| Compound | Symmetry | System | Theory | Volume [Å³ per atom] | lab value |
|---|---|---|---|---|---|
| ScTi5Zn6 | C2/m | - | r2SCAN | 15.9 | - |
| SrTa2S6 | C2/m | - | r²SCAN+rVV10 | 25.3 | - |
| orthorhombic Hf1 Ir1 | Pmma | - | PET-OMAD-S (machine-learned potential) | 17.0 | - |
| HfGe4Bi5 | Pmm2 | - | r²SCAN+rVV10 | 25.7 | - |
| B3AlP3As | Pmm2 | - | r2SCAN | 14.1 | - |
| Li2B2S7 | C2/c | - | r2SCAN | 19.2 | - |
| orthorhombic C1 Si5 | Cmc21 | - | PBEsol | 17.6 | - |
| tetragonal La3 N3 Ni2 Si2 | I4/mmm | - | PBEsol | 15.6 | - |
| rhombohedral I6 In1 Na2 Sb1 | R3 | - | LDA | 36.5 | - |
| triclinic As8 Ca4 Fe8 K1 Na2 P4 | P-1 | - | r2SCAN | 19.3 | - |
| orthorhombic Ga1 Li1 Sr1 Zn2 | Imm2 | - | HSE06 | 21.7 | - |
| monoclinic Co2 Ir1 Y6 | C2/m | - | r2SCAN | 23.8 | - |
| zinc blende cadmium selenide | F-43m | - | PBEsol | 28.0 | CdSe (P63mc): volume = 28.05 Å³/atom (diffraction) |
| orthorhombic F3 Na2 Rb1 | Immm | - | LDA | 14.8 | - |
| tetragonal Rh1 Ta5 | P4/mmm | +1% biaxial strain in the (001) plane | r²SCAN+SOC | 17.4 | - |
| Ba6Mg23 | Fm-3m | - | r2SCAN | 30.2 | - |